1. LiZrSe2 (#164), ε_[0001] = +0.75%, uniaxial: HSEsol N(E) within ~0.2 eV of E_F 0.343 states/eV per atom, ⟨v_F⟩ 6.091 10⁵ m/s, total energy per atom referenced to zero strain 0.333 meV atom⁻¹, uniaxial stress σ (positive in tension) 0.660 GPa
2. TaP2NCl12 (C2/c): r²SCAN+rVV10 hull distance 0.0 meV atom⁻¹, atomization energy per atom 3.43 eV atom⁻¹, ρ 2.77 g/cc, heat of formation with spin-orbit effects included -1.176 eV atom⁻¹
3. melt-quenched amorphous germanium-antimony-tellurium-selenium (32 at.% Ge, 16 at.% Sb, 21 at.% Te and 31 at.% Se): r²SCAN+rVV10 (remark: a learned potential made the glass; its conductivities tend to be high) glass-limit thermal conductivity at 300 K from Cahill's formula 0.30 W/mK, Cahill-Pohl minimum thermal conductivity at high temperature 0.31 W/mK, longitudinal wave velocity 2.54 km/s, transverse speed of sound 1.39 km/s
4. ordered Mg0.75Cd0.25Te (#115), lithium at the cadmium position (Li_Cd): r²SCAN+rVV10 with HSE06 band edges (remark: further charges may be stable) PL band width W(300 K) for electron capture by the 0 state 0.36 eV
5. Ba8Pd2In3 (C2/m): r2SCAN magnetic moment per atom 0.06 μB/atom
6. zirconium trialuminide (001)/InGaSb2(001) [zincblende (100)] interface: r²SCAN+rVV10 (remark: this method failed a lab check: work of separation) interface separation energy 1.54 J/m²
7. Li2AlH5 (#63): r²SCAN + spin-orbit coupling valence-band spin-splitting energy 0.00 meV, k-linear spin-splitting coefficient of the valence band 0.00 eV Å, conduction-band spin splitting 0.00 meV, conduction-band spin-splitting coefficient α 0.00 eV Å
8. Zn2GeN2 (#4): r2SCAN ρ 6.30 g/cc, decomposition energy ΔE_d (compound minus competing phases) 57 meV atom⁻¹, atomization energy per atom 3.49 eV atom⁻¹, DOS at E_F 0.05 per eV per atom
9. Sn2TeAt2 (#166): r²SCAN+rVV10 conduction-band effective mass 0.20 m0
10. NbMnPd14 (#123): r2SCAN magnetic moment per atom 0.32 μB/atom
11. hafnium nitride (100)/germanium selenide monolayer junction: r²SCAN+rVV10 (remark: the sheet didn't stay whole) work per unit area to rigidly separate the interface 1.56 J/m², interlayer spacing at the contact 2.85 Å, contact work function 2.31 eV, sheet-induced vacuum level shift 1.48 eV
12. MgMn2Pd3 (P2/m): r2SCAN N_3d(E_F) of Mn in states/(eV·Mn atom) 0.099, N_4d(E_F) of Pd in states/(eV·Pd atom) 0.058
13. Y2Rh2In (#71): PET-OMat-S (machine-learned potential) polycrystalline shear modulus in the Voigt-Reuss-Hill approximation 29.72 GPa, isotropic Young's modulus in the Voigt–Reuss–Hill (VRH) scheme 80.96 GPa, ν_VRH 0.362, longitudinal acoustic velocity (polycrystalline average) 4.239 km/s, polycrystalline shear wave velocity 1.970 km/s, Debye temperature from elastic constants 237.1 K
14. MgTiRhAl (#216), hole transport: r²SCAN + spin-orbit coupling (remark: The undoped crystal's own electrons and holes change the coefficient by 10 μV/K or more up to 10¹⁸ per cm³ at 600 K and up to 10¹⁹ at 900 K, and the second set's often at heavier doping and lower temperature too. Those values hang on the gap, and on giving electrons and holes the same relaxation time. HSE06 gives these bands a gap of 1.11 eV) thermopower at 900 K for a doping level of 1e+18 cm⁻³ 122 μV/K, thermopower at 900 K for a doping level of 1e+19 cm⁻³ 437 μV/K, thermopower at 900 K for a doping level of 1e+20 cm⁻³ 488 μV/K, thermopower at 900 K for a doping level of 1e+21 cm⁻³ 295 μV/K
15. La4P3 (R-3m): r²SCAN+rVV10 wavelength at the reflectance minimum 730 nm, minimum reflectance of the dip 23 %
16. Ti7Co3 (#186): r2SCAN Bader volume averaged over Ti sites 12.7 Å3, Bader volume averaged over Co sites 21.0 Å3
17. Hf2Co2PdAl5 (#127): r2SCAN distance between the nearest cobalt and aluminum atoms 2.42 Å, distance between the nearest hafnium and cobalt atoms 2.59 Å, distance between the nearest palladium and aluminum atoms 2.75 Å
18. BeSeO4 (#82): PBEsol ε_s 5.0
19. SnTa2O6 (#15), tantalum-on-tin antisite (Ta_Sn): r²SCAN, against HSE06's band edges deepest defect energy level (above the VBM or below the CBM, whichever is closer) 1.24 eV
20. ordered TiSn0.5Si1.5 (#20): r2SCAN magnetic moment per atom 0.00 μB/atom
21. Li2Mg3GeSi (#160): r²SCAN + spin-orbit coupling SO split-off energy 0.070 eV, valence-band spin-splitting energy 0.00 meV, conduction-band spin splitting 0.00 meV
22. Cu4O3 (#141): BLYP cell length a 6.032 Å, length of lattice vector c 9.926 Å [observed: a = 5.837, c = 9.932 Å (diffraction)]
23. RaTiGe3O9 (#188): r2SCAN hull distance 11 meV atom⁻¹, atomization energy per atom 5.49 eV atom⁻¹, ρ 5.03 g/cc, heat of formation with spin-orbit effects included -2.388 eV atom⁻¹
24. V3Ir2Pt (#74): r2SCAN total m_s (with SOC) 0.22 μB per formula unit